DFT results

Task: estimate the MACE-MPA-0 (machine-learned potential) result for LaSnSbO6 in P312.
Answer: average volume per atom 15 Å³ per atom

Task: estimate the AM05 result for CsCl-type MnNi (uniaxial strain ε = +4.5% along [111]).
Answer: average volume per atom 12 Å³ per atom
Measurements on unstrained MnNi (Pm-3m) find a volume of 13.23 Å³/atom (diffraction).

Task: estimate the DFT-r2SCAN result for CuPd<sub>12</sub>B<sub>4</sub> in Im-3.
Answer: average volume per atom 14 Å³ per atom

Q: What does PET-OMAD-S (machine-learned potential) give for AgAu2Cu2 in C2/m?
A: The average volume per atom is 15 Å³ per atom.

Q: What does r2SCAN+rVV10 give for zinc blende beryllium oxide?
A: The average volume per atom is 7 Å³ per atom.
Measurements on BeO (P63mc) find a volume of 6.90 Å³/atom (diffraction).

Q: What does MACE-MPA-0 (machine-learned potential) give for In<sub>2</sub>Cu<sub>2</sub>Sb in P-3m1?
A: The average volume per atom is 22 Å³ per atom.

Task: estimate the rVV10 result for 1T-platinum disulfide in P-3m1.
Answer: average volume per atom 19 Å³ per atom
Measurements on PtS2 (P-3m1) find a volume of 18.26 Å³/atom (diffraction).

Task: estimate the r2SCAN+rVV10 result for SeBr<sub>5</sub>I in P-1.
Answer: average volume per atom 35 Å³ per atom